With r2SCAN meta-GGA, we obtain for Sr3Au2In7 [#166] a width of the energy range where the principal components of Re ε differ in sign of 0.00 eV and an average interband dielectric loss factor ε″ over the 800–2500 nm band of 44.

Calculations on MnIrS3 [#148] with r2SCAN meta-GGA yield an elastic shear modulus of 43.4 GPa, an E-modulus of 114 GPa, a Poisson's ratio σ of 0.32, a crystal density of 6.55 g cm⁻³, a bulk modulus B of 101 GPa and an elastic anisotropy (universal index) of 0.48.

Calculations on Cs3AgCo2Cl8 [#164] with r2SCAN+U+rVV10 yield a calculated bandgap of 2.9 eV.

With r2SCAN+rVV10, we obtain for Rb2PtBr3Cl [#38] an electron effective mass m* of 0.79 m0.

With DFT (PBEsol), we obtain for anticotunnite Mg2Si an electronic density of states near the Fermi level (within about 0.4 eV) of 0.228 states/eV per atom.

Calculations on CaMn(SO4)2 [#164] with r2SCAN+U yield a 11 component of the elastic stiffness tensor in Voigt notation of 145 GPa, a 12 component of the elastic stiffness tensor in Voigt notation of 73.9 GPa, a 13 component of the elastic stiffness tensor in Voigt notation of 49.3 GPa, a 33 component of the elastic stiffness tensor in Voigt notation of 105 GPa, a 44 component of the elastic stiffness tensor in Voigt notation of 30.1 GPa and a 14 component of the elastic stiffness tensor in Voigt notation of 16.9 GPa.

Calculations on Ta2GaC [#166] with PET-MAD-S 1.6 (machine-learned potential) yield a G_VRH of 64.71 GPa, a Young's modulus (Voigt–Reuss–Hill average) of 172.3 GPa, a relative total energy (R3m phase taken as zero) of 42.50 meV per atom, a Poisson's ratio (Voigt–Reuss–Hill average) of 0.331, a speed of sound (longitudinal, polycrystalline) of 4.440 km s⁻¹ and a polycrystalline transverse sound velocity of 2.232 km s⁻¹.

Calculations on pyrochlore Y2Ti2O7 [#227] with r2SCAN shifted to the HSE06 gap yield a n_∞ of 2.18, a high-frequency dielectric constant of 4.75, an index of refraction at 589 nm of 2.25, a V-number of 24, a photon energy at which the direct absorption coefficient reaches 1 μm⁻¹ of 4.52 eV and a calculated offset of the absorption onset above the band gap of 0.03 eV. In the lab, it shows a refractive index of 2.34 (quoted bulk value).

With r2SCAN meta-GGA, we obtain for Ca3PdGa3Si2 [#189] a wavelength of the dip in R(λ) of 700 nm and a reflectivity at the dip of 51 %.

With r2SCAN+rVV10, we obtain for the (001) surface of monoclinic Y2WO6 a surface energy σ of 1.4 J m⁻².

With r2SCAN meta-GGA, we obtain for Mg4Pd2Sn5 [#10] a 44 component of the elastic stiffness tensor in Voigt notation of 21.1 GPa, a 55 component of the elastic stiffness tensor in Voigt notation of 21.2 GPa, a 66 component of the elastic stiffness tensor in Voigt notation of 18.7 GPa, a 15 component of the elastic stiffness tensor in Voigt notation of -2.6 GPa, a 25 component of the elastic stiffness tensor in Voigt notation of -3.2 GPa and a 35 component of the elastic stiffness tensor in Voigt notation of -0.4 GPa.

Calculations on C3HClTe3 [#14] (external pressure of 4 GPa) with rVV10 yield an electron effective mass m* of 0.68 m0.

With r2SCAN meta-GGA, we obtain for LaCu4 [I-4m2] a reflectivity at 450 nm of 50 %, a reflectivity at 550 nm of 53 %, a reflectivity at 633 nm of 65 % and a reflectivity at 650 nm of 66 %.

With a photodiode's simulation (drift-diffusion, with HSE06's gap and AMSET on r2SCAN's bands), we obtain for Sb2TeO8 [#14] (wavelength: 266, thickness: 1200, diameter: 40, bias: 3, gap: HSE06, bands: semilocal) a photodetector bandwidth of 13.32 GHz, a quantum efficiency η at λ = 266 nm of 100 %, a product of 3 dB bandwidth and QE of 13.32 GHz and a photodiode saturation current density of 1394.7 A/cm².

With r2SCAN meta-GGA, we obtain for ScFe2B2 [#139] a reflectivity at 450 nm of 53 %, a reflectivity at 550 nm of 55 %, a reflectivity at 633 nm of 59 % and a reflectivity at 650 nm of 59 %.

With r2SCAN+rVV10, we obtain for ordered Hg0.4Cd0.4Zn0.2Te [#119] an atomic volume of 33 Å³ per atom.